Calculated properties

| Compound | Space group | System | Method | Remark | Result | expt. |
|---|---|---|---|---|---|---|
| C22H19CuN3O5S | P1 | - | r²SCAN+rVV10 | - | magnetization M 0.0 μ_B/atom | - |
| Sr3Sc(BO3)3 | R-3 | - | r2SCAN | - | ωLO,max 1350 1/cm | - |
| tetragonal AgInSe2(101)/tetragonal HgCdTe2(100) [zincblende (110)] interface | - | - | r²SCAN+rVV10 with HSE06 band edges | - | valence band offset Ev(AgInSe2) − Ev(HgCdTe2) -0.46 eV; conduction band offset Ec(AgInSe2) − Ec(HgCdTe2) -0.01 eV | - |
| NiAs-type SnCu | - | -2.4% biaxial strain in the (10-10) plane | HSE03 | doubtful: the k-mesh, or the interpolation on it, may be too coarse | density of states N(E) averaged over approximately EF ± 0.2 eV 0.272 states/eV per atom; mean carrier speed at the Fermi energy 12.75 10⁵ m/s | - |
| tetragonal platinum indium germanide Pt12In3Ge | P4/mmm, tetragonal | - | r2SCAN | - | mean atoms-in-molecules (AIM) charge on Pt -0.35 e; mean atoms-in-molecules (AIM) charge on In 1.14 e; mean atoms-in-molecules (AIM) charge on Ge 0.82 e | - |
| orthorhombic cadmium thallium antimonide CdTlSb | Pnma, orthorhombic | - | r²SCAN+rVV10 | - | wavelength of the reflectance dip 700 nm; reflectance at the dip minimum 52 % | - |
| orthorhombic calcium yttrium telluride Ca2YTe3 | Immm, orthorhombic | - | r²SCAN+rVV10 | - | real permittivity ε′ at 633 nm 4.1; absorptive part ε2 of the complex permittivity for 633 nm light 0.83 | - |
| Cu2GeS3 | Imm2 | interstitial H, in the growth that favours it most | r²SCAN with HSE06 band edges | further charges may be stable | formation energy in the +1 charge state with the Fermi level at the valence band maximum 1.18 eV; formation energy in the -1 charge state with the Fermi level at the valence band maximum 2.39 eV | - |
| SrTa2O3(PO4)2 | R-3m | electrons | HSE06 with spin–orbit coupling | - | S at carrier concentration 1e+18 cm⁻³ and T = 600 K -603 μV K⁻¹; S at carrier concentration 1e+19 cm⁻³ and T = 600 K -406 μV K⁻¹; S at carrier concentration 1e+20 cm⁻³ and T = 600 K -222 μV K⁻¹; S at carrier concentration 1e+21 cm⁻³ and T = 600 K -134 μV K⁻¹ | - |
| monoclinic rhodium tin sulfide RhSnS | P21/c, monoclinic | Br_S, in the growth that favours it most | r²SCAN with HSE06 band edges | further charges may be stable | energy of defect formation with the Fermi level at the gap centre 1.51 eV | - |
| Y4Zn2InAl | R-3m | - | r2SCAN | - | Im ε_inter at ħω = 3 eV 15; Im ε_inter at ħω = 5 eV 4.7 | - |
| orthorhombic Ba-Rh compound Ba2Rh3 | Fdd2, orthorhombic | - | r2SCAN | - | volume 24 A^3/atom | - |
| tetragonal AlB4N5 | I-4, tetragonal | +1.5% uniaxial strain along [001] | TPSS | - | CBM effective mass 0.40 m_e | - |
| monoclinic Ag5AsSe6 | C2/m, monoclinic | - | r2SCAN | - | volume-normalized absorption cross section of a small nanosphere in water (400–700 nm) 21 μm²/μm³; volume-normalized absorption cross section of a small nanosphere in water (700–1350 nm) 8.3 μm²/μm³ | - |
| tetragonal lithium iron iodide Li2FeI4 | P-42m, tetragonal | - | r2SCAN | - | volume 36 A^3/atom | - |
| rhombohedral Ag6TeF12 | R-3, rhombohedral | - | r2SCAN | - | magnetization M 0.1 μ_B/atom | - |
| rhombohedral AlSiP | R3m, rhombohedral | - | HSE06 | - | theoretical smallest valence-to-conduction band gap at the same k-point 2.608 eV | - |
| film of rhombohedral LaCuO2(01-12) on cubic BaSnO3(100) | - | - | r²SCAN+rVV10 | - | work of separation W_sep 1.28 J m⁻²; closest atomic contact across the interface 2.08 Å; interface dipole barrier -0.454 eV | - |
| Ca5Bi6O8Cl12 | Immm | - | HSE06 | - | theoretical E_gap 4.2 eV | - |
| melt-quenched amorphous Zr65N35 (at.%) | - | - | r2SCAN | a learned potential made the glass; some cells are partly ordered | ρ 6.42 g/cm³ | - |
| tetragonal cesium nickel fluoride Cs3NiF7 | P4/mbm, tetragonal | - | r²SCAN+U | - | Cs c-axis RMS displacement at 298 K 0.140 Å; root-mean-square displacement of cesium perpendicular to the c axis at 298 K 0.160 Å; Ni c-axis RMS displacement at 298 K 0.105 Å; root-mean-square displacement of nickel perpendicular to the c axis at 298 K 0.120 Å; F c-axis RMS displacement at 298 K 0.153 Å; root-mean-square displacement of fluorine perpendicular to the c axis at 298 K 0.171 Å | - |
| tetragonal Nb-Pt-Al compound NbPtAl2 | P4/mmm, tetragonal | -1.5% uniaxial strain along [001] | r2SCAN | - | volume 16 A^3/atom | - |
| triclinic iron silicide Fe13Si2 | P-1, triclinic | - | r2SCAN | - | G 74.6 GPa; Young's modulus 195 GPa; Poisson's ratio 0.31; mass density 7.51 g/cm³; bulk modulus −V(∂P/∂V) 170 GPa; universal anisotropy index A^U 1.5 | - |
| cubic lanthanum europium cobalt hydride LaEuCoH6 | F-43m, cubic | - | r2SCAN | - | R(450 nm) 19 %; R(550 nm) 28 %; R(633 nm) 27 %; R(650 nm) 27 % | - |
| rhombohedral Bi2GeTe4 | R-3m, rhombohedral | - | r²SCAN and r²SCAN+rVV10 | - | ωLO,max 155 1/cm | - |
| rhombohedral europium manganese oxide Eu3MnO6 | R-3, rhombohedral | - | r²SCAN+U | - | volume magnetization μ0M 1.56 T; spin polarization of the density of states at the Fermi level 100 % | - |
| CaCl2-type platinum(IV) oxide | - | - | r2SCAN | - | bulk modulus 237 GPa | PtO2 (Pa-3): bulk modulus = 314 GPa |
| monoclinic AsP3Te6 | Cm, monoclinic | - | PET-MAD-S 1.6+D3(BJ) (machine-learned potential) | - | volume 27 A^3/atom | - |
| GaAl6BN8 | P-4m2 | - | PET-OMat-S (machine-learned potential) | - | lowest optical phonon frequency at Γ (imaginary shown as negative) 196.7 1/cm; average κL at 300 K 52.94 W m⁻¹ K⁻¹; in-plane (⊥ c) lattice thermal conductivity at 300 K 52.66 W m⁻¹ K⁻¹; lattice thermal conductivity in the c direction at 300 K 53.51 W m⁻¹ K⁻¹; direction-averaged lattice contribution to the thermal conductivity at 300 K with every element isotopically pure 54.29 W m⁻¹ K⁻¹ | - |
| orthorhombic Mn-Co-Pd compound MnCo3Pd | Imm2, orthorhombic | - | r2SCAN | - | density of states N(E) averaged over approximately EF ± 0.2 eV 0.777 states/eV per atom; near-EF spin polarization -52.42 %; largest local spin magnetic moment μ_spin 3.115 Bohr magnetons | - |
| orthorhombic Y2GeTaN5 | Cmc21, orthorhombic | - | HSE06 | - | ε∞ 7.71; refractive index n 2.78; Δn 0.288; optical reflectivity at photon energies below Eg 0.221; electronic polarisability 17.9 Å³ per formula unit | - |
| film of orthorhombic CaAg(010) on tetragonal KN3(100) | - | - | r²SCAN+rVV10 | - | closest atomic contact across the interface 2.45 Å; interface dipole barrier 1.13 eV | - |